Simulation summary

- BiTaS2 in P-6m2, wavelength: 633, thickness: 10: r2SCAN+rVV10, from the optical spectrum Drude plasma energy ħω_p 5.39 eV
- BiYTe in No. 129: r2SCAN, for the best-conducting or the mean polarisation lowest plasmon energy (best-conducting or mean polarization) 15.94 eV
- thorium disulfide in No. 189: r2SCAN meta-GGA heat of formation -2.29 eV per atom [measured: ThS2 (Pnma): formation enthalpy -626.3 kJ/mol (298 K)]
- Ti2MgLiN in No. 156: DFT (PBEsol) calculated density 3.03 g/cm^3, electronic DOS g(EF) 0.35 per eV per atom
- HgLi3 in No. 62: r2SCAN meta-GGA calculated density 4.62 g/cm^3, energy relative to the most stable decomposition products 63 meV/atom, energy of cohesion 1.52 eV per atom, electronic DOS g(EF) 0.32 per eV per atom
- Sn2Na2O3 in No. 155: HSE06 hybrid DFT computed band gap Eg 2.26 eV
- CsTlC4O4 in Cm: r2SCAN meta-GGA electronic part of the relative permittivity at the r²SCAN level 3.18
- ordered Zn0.75Cd0.25Te in No. 215: r2SCAN0 (remark: doubtful: it includes the strain energy of another functional's geometry) CdTe–ZnTe mixing energy (F-43m endmembers as reference) 9.928 meV/atom
- AgThSi in No. 187: r2SCAN meta-GGA calculated density 9.07 g/cm^3, energy relative to the most stable decomposition products 17 meV/atom, energy of cohesion 4.97 eV per atom, electronic DOS g(EF) 0.77 per eV per atom
- Pt2KN in No. 123: r2SCAN meta-GGA (remark: the magnetic order is undecided) magnetic moment 0.04 μB/atom
- Na2BF5 in No. 141: r2SCAN+rVV10 calculated density 2.43 g/cm^3, energy relative to the most stable decomposition products 51 meV/atom, energy of cohesion 4.72 eV per atom
- hexagonal cadmium telluride: HSE06@PBE computed band gap Eg 1.50 eV [measured: CdTe (P63mc): band gap 1.47 eV (film, UV-Vis absorption)]